Simulation summary

We ran r2SCAN meta-GGA on Ga$_7$Sr (C2/m) and found that its CIELAB lightness L* is 87, its CIELAB a* is 0.00, its CIE 1976 b* coordinate is 0.00 and its C*$_{ab}$ is 0.00.

When CuBa$_2$F$_7$ (C2/c) is calculated with r²SCAN shifted to the HSE06 gap, the b-axis refractive index at 589 nm is 1.52, the refractive index at 17° from [001] at a wavelength of 589 nm is 1.72 and the 589 nm refractive index along an indicatrix axis inclined at 59° to a is 1.76.

When LaScCu3 (Cmcm) is calculated with r2SCAN meta-GGA, the formation energy per atom is -0.18 eV atom⁻¹.

We ran Boltzmann equation in r²SCAN on IrSn$_2$O$_6$ (P4$_2$/mnm) (temperature: 300) (remark: without scattering by spins) and found that its orientationally averaged κ$_{lat}$ at 300 K from r2SCAN is 34.4 W/(m K), its smallest principal value of the lattice thermal conductivity tensor at 300 K from the Boltzmann transport equation with r²SCAN is 30.34 W/(m K) and its max-to-min anisotropy ratio of the phonon thermal conductivity at 300 K from r²SCAN BTE calculations is 1.40.

When ZrUBaO$_6$ (P$\bar{3}$1c) is calculated with r2SCAN meta-GGA, the energy above the ground-state hull is 74 meV/atom, the energy of cohesion is 6.83 eV atom⁻¹, the crystallographic density D$_x$ is 6.00 g cm⁻³ and the formation enthalpy with spin-orbit coupling is -3.499 eV atom⁻¹.

We ran r²SCAN+rVV10 on In4SnTe7 (Pmn21) and found that its elastic constant C$_{44}$ is 6.9 GPa, its elastic constant C$_{55}$ is 7.0 GPa and its elastic constant C$_{66}$ is 6.1 GPa.

When PaErN$_2$Se (I4mm) is calculated with r²SCAN shifted to the HSE06 gap (remark: 4f levels left out), the computed E$_{onset}$ − E$_g$ is 0.11 eV, the photon energy at which the direct absorption coefficient reaches 10 μm⁻¹ is 2.96 eV, the α at 589 nm (direct transitions only) is 0.00 per μm and the ideal solar cell efficiency for a 0.5 μm thick absorber with direct absorption only is 8.8 %.

We ran r²SCAN+rVV10 on UBa$_2$Te$_4$ (Pbam) and found that its closest U–Te contact distance is 3.00 Å and its closest Ba–Te contact distance is 3.43 Å.

When ScNiKF$_6$ (Imma) is calculated with r²SCAN+U, the energy above the ground-state hull is 61 meV/atom and the crystallographic density D$_x$ is 2.91 g cm⁻³.

We ran r2SCAN meta-GGA on CrIr2Al8 (Immm) and found that its net spin moment is 0.00 Bohr magnetons per atom.

When Cs4CaBr6 (R-3c) is calculated with r²SCAN+rVV10 shifted to the HSE06 gap, the refractive index for 589 nm light polarised normal to the c axis is 1.70 and the refractive index n$_c$ at 589 nm is 1.71.

We ran vdW-DF3-opt2 on ScBiS (P4/nmm) and found that its electronic DOS in a window of about ±0.2 eV centered on the Fermi energy is 0.132 states/eV per atom.

When SnMn$_5$O$_{12}$ (C2/m) is calculated with r²SCAN+U+rVV10, the Θ$_{CW}$ is 157 K.

When Pd$_4$LaSb (Cmmm) is calculated with r2SCAN meta-GGA, the ω$_p$ is 4.47 eV, the rms Fermi velocity ⟨v_F²⟩^(1/2) is 5.72 ×10⁵ m/s, the λ × ρ$_0$ is 15.2 ×10⁻¹⁶ Ω m², the min. plasma freq. is 3.47 eV, the maximum plasma frequency is 4.92 eV and the ρ$_{0λ}$ along the best axis is 12.2 ×10⁻¹⁶ Ω m².

We ran r²SCAN0 on Hg$_3$Bi$_2$S$_2$Cl$_8$ (C2/m) and found that its computed energy band gap is 4.98 eV. Experimentally, it has a band gap of 3.26 eV (optical measurement).

When Bi$_2$CaB$_4$O$_{10}$ (P$\bar{1}$) is calculated with r²SCAN shifted to the HSE06 gap, the n (λ = 589 nm, E at 8° to b) is 1.91, the refractive index at 45° from [001] at a wavelength of 589 nm is 1.95 and the 589 nm refractive index along an indicatrix axis inclined at 30° to a is 1.97.

When GeBr4 (I-43m) is calculated with r²SCAN+rVV10, the computed energy band gap is 3.20 eV.

When AgCuRuF6 (P42nm) is calculated with r2SCAN meta-GGA, the principal component of the electric field gradient at the silver site is -4.16 ×10²¹ V/m², the Ag quadrupolar asymmetry parameter η$_Q$ is 0.52, the principal component of the electric field gradient at the copper site is 7.18 ×10²¹ V/m², the Cu quadrupolar asymmetry parameter η$_Q$ is 0.55, the abs(C$_Q$) for Cu is 38.2 MHz and the highest Cu NQR frequency is 20.0 MHz.

When ZrCu$_4$S$_4$ (I$\bar{4}$2m) is calculated with SCAN+rVV10, the computed lowest direct bandgap is 1.981 eV.

We ran PET-OMAD-S (machine-learned potential) on CaAuAg (Imm2) and found that its softest optical mode frequency at q = 0 (negative if unstable) is 47.58 cm-1.

We ran r2SCAN meta-GGA on Al$_2$Zr$_4$S (C2/m) and found that its unscreened plasma energy of the conduction electrons is 3.47 eV, its smallest principal Drude plasma energy ħω_p is 2.84 eV, its lowest plasmon energy is 16.78 eV, its absorptance averaged over the solar spectrum in the opaque limit is 47 %, its visible light transmittance of a 10 nm film is 26 % and its width of the hyperbolic frequency range is 0.00 eV.

We ran r²SCAN shifted to the HSE06 gap on OsCaBaO$_6$ (P312) and found that its refractive index n (λ → ∞) is 2.27, its high-frequency dielectric constant is 5.15, its 589 nm refractive index is 2.51, its birefringence in the long-wavelength limit is 0.026, its birefringence Δn at 589 nm is 0.031 and its photon energy at which the direct absorption coefficient reaches 1 μm⁻¹ is 2.70 eV.

We ran r²SCAN+rVV10 with HSE06 band edges on a tetragonal NiF$_2$(100)/antifluorite Mg$_2$Si(110) junction and found that its E$_v$(NiF$_2$) - E$_v$(Mg$_2$Si) is -3.69 eV and its E$_c$(NiF$_2$) - E$_c$(Mg$_2$Si) is 1.76 eV.

When a S self-interstitial (S$_{\mathrm{i}}$) in TaAg$_3$S$_4$ (P$\bar{4}$3m) (in the growth regime where the defect forms most readily) is calculated with r²SCAN+rVV10 with HSE06 band edges (remark: further charges may be stable), the defect formation energy at the valence band maximum (q = 0) is 1.42 eV, the defect formation energy at the valence band maximum (q = -1) is 3.75 eV and the defect formation energy at the valence band maximum (q = -2) is 6.20 eV.